DFT results

[PET-MAD-S 1.6 (machine-learned potential)] delta-Al3Ni2 in P-3m1: volume = 13.5 Å³ per atom
[r2SCAN+rVV10] Lu2MgSe4 in C2/m: bulk modulus = 54 GPa
[r2SCAN] Ru2Ti3 intermetallic in I4/mmm: lowest optical phonon at the zone centre (negative if imaginary) = 137.6 cm⁻¹
[r2SCAN] LiCaZr2F11 (lithium calcium zirconium fluoride) in P1: formation energy = -3.96 eV per atom
[r2SCAN] FeCoSi in P-3m1: density = 7.41 g/cm³, energy above competing phases = 38 meV/atom, cohesive energy = 5.04 eV/atom, states at Fermi level = 0.21 per eV per atom
[r2SCAN] ZrGa2 intermetallic in Imma: phonon-limited resistivity at 300 K along the best direction in r2SCAN = 18.18 μΩ cm, ratio of the highest to the lowest resistivity by direction in r2SCAN = 1.27, phonon-limited resistivity at 77 K by Ziman's formula in r2SCAN = 2.90 μΩ cm, rise of the phonon-limited resistivity with temperature at 300 K in r2SCAN = 0.366 % per K, Drude lifetime of the electrons at 300 K in r2SCAN = 32.2 fs, plasma energy in r2SCAN = 2.75 eV
[r2SCAN] Ta4C3P in Pm-3m (remark: doubtful: it includes the strain energy of another functional's geometry): energy of mixing from TaC and TaP in the Fm-3m structure = 280.5 meV/atom
[PBE+D3(BJ)] SnSSe in Cm, isolated sheet, 2 layers: cleavage energy = 0.34 J/m²
[PW91] Sn2S3Se in Imm2, (110) surface, 10.5 Å film: theoretical band gap = 0.65 eV
[HSE06] ErGaO3 (erbium gallium oxide) in Cmcm (remark: 4f levels left out): theoretical band gap = 5.43 eV
[HSE06 with spin-orbit coupling] β-gallium(II) selenide: theoretical band gap = 1.64 eV [measured: band gap = 2.0 eV]
[PBEsol] layered LiCoO2 in R-3m, at 6 GPa: lattice constant a = 2.791 Å, lattice constant c = 13.57 Å, density = 5.328 g/cm³, mean distance to the nearest neighbour = 1.934 Å, shortest distance from O to its first shell of neighbours = 1.897 Å, longest distance from O to its first shell of neighbours = 2.046 Å [measured: LiCoO2 (R-3m) at ambient pressure: a = 2.813, c = 14.063 Å (powder X-ray diffraction); LiCoO2 (layered rhombohedral, R-3m) at ambient pressure: density = 5.05 g/cm³]